Simulation summary

According to r2SCAN+rVV10, amorphous Zn61Sn39 oxide (remark: a learned potential made the glass) has a density (d) of 6.142 g/cm³, a modulus of elasticity in tension of 111.311 GPa, an avg. CN of cations of 4.907, an average bond distance of 2.027 Å and a per-atom formation energy of -1.666 eV atom⁻¹.

At the r2SCAN+rVV10 level, triclinic C14H18O10S2 (P-1, triclinic) shows a S-site Vzz of -21.4 ×10²¹ V/m², an EFG asymmetry parameter η at the S site of 0.51, an abs(CQ) for S of 35.9 MHz and a highest nuclear quadrupole resonance frequency of sulfur of 18.7 MHz.

At the r2SCAN level, orthorhombic AlGaAg5 (Cmcm, orthorhombic) shows a cell volume per atom of 17.3 Å³/atom.

According to HSE06, monoclinic AcHg2NaF8 (P2/m, monoclinic) has a computed smallest direct band-gap energy Eg,dir of 4.37 eV, a computed Eg (with SOC) of 4.06 eV and a computed lowest direct bandgap including spin-orbit interaction of 4.24 eV.

According to HSE06, Hg2PuCl8 (P-1) has a computed band-gap energy of 2.10 eV.

According to LC-ωPBE, monoclinic Pb2P2O7 (C2/m, monoclinic) has a strong optical absorption onset E_onset at 10 μm⁻¹ of 10.41 eV, an optical reflectance for 589 nm light of 5.356 %, a real part of the complex refractive index at 589 nm of 1.602, an extinction coefficient k at 589 nm of 0.000, a real part of the complex refractive index at 193 nm of 1.698 and an extinction coefficient k at 193 nm of 0.000.

According to r2SCAN, orthorhombic Sn2InBa6 (Immm, orthorhombic) has a number of electrons in occupied 5p states per Ba atom of 6.0, a DOS-weighted average of E − EF over occupied Ba 5p states of -14.22 eV, a number of electrons in occupied 5s states per In atom of 1.7, a DOS-weighted average of E − EF over occupied In 5s states of -4.60 eV, a number of electrons in occupied 5p states per In atom of 3.3 and a DOS-weighted average of E − EF over occupied In 5p states of -0.54 eV.

At the r2SCAN level, orthorhombic Pt3PdTi2 (Cmmm, orthorhombic) (remark: metallic, and in good metals electrons carry most of the heat) shows a B/G of 2.37, a P-wave velocity VP of 4.93 km/s, a shear sound velocity of 2.56 km/s, an average elastic wave velocity vm of 2.86 km/s, a Debye temperature of 345 K and a lower limit of lattice thermal conductivity of 0.91 W/m-K.

According to r2SCAN, orthorhombic Mn2SrNAs (Cmcm, orthorhombic) has a frequency of the lowest Γ-point optical mode (negative values denote imaginary frequencies) of 110.2 1/cm.

According to r2SCAN, orthorhombic Sc2Se3 (Pnma, orthorhombic) has a frequency of the lowest Γ-point optical mode (negative values denote imaginary frequencies) of 59.07 1/cm.

According to r2SCAN, rhombohedral Be3Ti (R-3m, rhombohedral) has a cell volume per atom of 10.2 Å³/atom.

According to r2SCAN, monoclinic WMgO4 (P2/c, monoclinic) (300 K) has a grain-interior phonon thermal conductivity parallel to a at 100 nm grain size of 5.2 W/m-K, a κL ∥ b (within one 100 nm grain) of 4.3 W/m-K and a phonon thermal conductivity in the c direction inside one 100 nm grain of 4.4 W/m-K.

According to r2SCAN, tetragonal Sn6YCa (P4/mmm, tetragonal) has an ε2^inter(0.5 eV) of 103, an ε2^inter(0.75 eV) of 87, an ε2^inter(1 eV) of 73, an ε2^inter(1.25 eV) of 53, an ε2^inter(1.5 eV) of 41 and an ε2^inter(2 eV) of 22.

According to r2SCAN, tetragonal Zn12Sc (I4/mmm, tetragonal) has a superconducting critical temperature Tc at μ* = 0.10 of 0.00 K and a superconducting critical temperature Tc at μ* = 0.16 of 0.00 K.

At the r2SCAN level, monoclinic V5Nb5Ta2 (P2/m, monoclinic) (superlattice with 1/1 periodicity) shows a cell volume per atom of 16.2 Å³/atom.

According to PET-OMat-S (machine-learned potential), cubic ReSTe (F-43m, cubic) (+2% biaxial strain parallel to (111)) has a cell volume per atom of 22.4 Å³/atom. As measured, unstrained ReSTe (F-43m) has a volume of 21.19 Å³/atom (diffraction).

At the HSE06 level, triclinic ordered Rb0.5Na0.5CoCl4 (P1, triclinic) shows a maximum absolute local magnetic moment on Co (atomic-sphere integration) of 2.93 Bohr magnetons and a maximum absolute local magnetic moment on Cl (atomic-sphere integration) of 0.18 Bohr magnetons.

At the G0W0@r2SCAN level, orthorhombic DyK2Cl5 (Pnma, orthorhombic) (remark: 4f levels left out) shows a computed G₀W₀ quasiparticle band gap of 8.30 eV.

According to DD-r2SCANH, Sc5Al3N8 (Immm) has a computed Eg^dir of 1.687 eV.

At the r2SCAN+SOC level, orthorhombic Th2K2S5 (Cmce, orthorhombic) shows a r²SCAN bandgap including SOC of 1.47 eV.

According to r2SCAN+rVV10 with HSE06 band edges, a substitutional N impurity at the Te site in cubic BeCd3Te4 (P-43m, cubic) (at the allowed chemical potentials that minimize its formation energy) has a formation energy with the Fermi level at midgap of 3.50 eV.

According to r2SCAN, the alpha-FeP4(001) surface (P21/c, monoclinic) (outermost layer P, subsurface 2 P and P) has a work function φ of 5.03 eV.

According to LDA, SnSO3 (P21/m) has a hole effective mass mh* harmonically averaged over directions of 2.179 mₑ.

According to r2SCAN with HSE06 band edges, As on Ga's site in Ga2Al2As2O9 (Pbam) (remark: further charges may be stable) has a free-to-bound emission linewidth at room temperature (electron capture in charge state +2) of 0.76 eV.